formula; symmetry; case; theory; remark; result; measured
orthorhombic Mg₂GaSbN₄; Pmn2₁, #31; Zn interstitial; a hydrogen-like model (on r2SCAN's band mass); a hydrogen-like estimate; "depth of the donor charge transition level from the CBM 0.03 eV; ionization energy of the deepest defect level, measured from the nearer band edge 0.14 eV"; -
Sr6P3N; R-3; electrons; r2SCAN with spin–orbit coupling; -; "Seebeck coefficient S at T = 300 K and doping concentration 1e+18 cm⁻³ -326 uV/K; Seebeck coefficient S at T = 300 K and doping concentration 1e+19 cm⁻³ -146 uV/K; Seebeck coefficient S at T = 300 K and doping concentration 1e+20 cm⁻³ -41 uV/K"; -
P63/mmc CuAlO2(10-10) on F-43m AlAs(100); -; -; r2SCAN+rVV10 with HSE06 band edges; -; "ΔE_v (film relative to the substrate) -1.40 eV; ΔE_c (film relative to the substrate) 0.126 eV"; -
cubic magnesium stannide; -; Sn self-interstitial, in the growth that favours it most; r2SCAN with HSE06 band edges; further charges may be stable; E_form (E_F at midgap) 1.77 eV; -
monoclinic Cs₂Li₃I₅; C2/m, #12; p-type conduction; HSE06 with spin–orbit coupling; -; "maximum power factor per unit relaxation time (PF/τ) at 300 K 4.3 ×10¹⁰ W/(m K² s); maximum power factor per unit relaxation time (PF/τ) at 600 K 9.4 ×10¹⁰ W/(m K² s); maximum power factor per unit relaxation time (PF/τ) at 900 K 13 ×10¹⁰ W/(m K² s)"; -
cubic perovskite SrFeO3; Pm-3m; -; r²SCAN; -; B_0 156 GPa; bulk modulus = 146 GPa
cubic strontium stannate; Pm3̄m, #221; p-type conduction; HSE06 with spin–orbit coupling; -; "maximum power factor per unit relaxation time (PF/τ) at 300 K 31 ×10¹⁰ W/(m K² s); maximum power factor per unit relaxation time (PF/τ) at 600 K 61 ×10¹⁰ W/(m K² s); maximum power factor per unit relaxation time (PF/τ) at 900 K 83 ×10¹⁰ W/(m K² s)"; -
tetragonal Pd₁₂In₃Ge; P4/mmm, #123; -; r²SCAN; -; "absorption cross section per particle volume (C_abs/V) for a small sphere immersed in water, 400 to 700 nm 14 μm²/μm³; absorption cross section per particle volume (C_abs/V) for a small sphere immersed in water, 700 to 1350 nm 3.8 μm²/μm³"; -
HgCdSeS; R3m; Pm on Hg's site, in the growth that favours it most; r2SCAN+rVV10 with HSE06 band edges; -; E_form (E_F at midgap) 1.11 eV; -
LiNdP4O12; C2/c; -; r²SCAN; -; "hole effective mass m_h* at 8° from the (100) normal 29 m₀; m_h* (8° from c) 43 m₀"; -
Sr2RhSn8; P4/mmm; -; r²SCAN; -; "absorption cross section per particle volume (C_abs/V) for a small sphere immersed in water, 400 to 700 nm 13 μm²/μm³; absorption cross section per particle volume (C_abs/V) for a small sphere immersed in water, 700 to 1350 nm 2.6 μm²/μm³"; -
orthorhombic LaNiRuGe₂; F222, #22; -; HSE; -; mean atomic volume 17.9 A^3/atom; -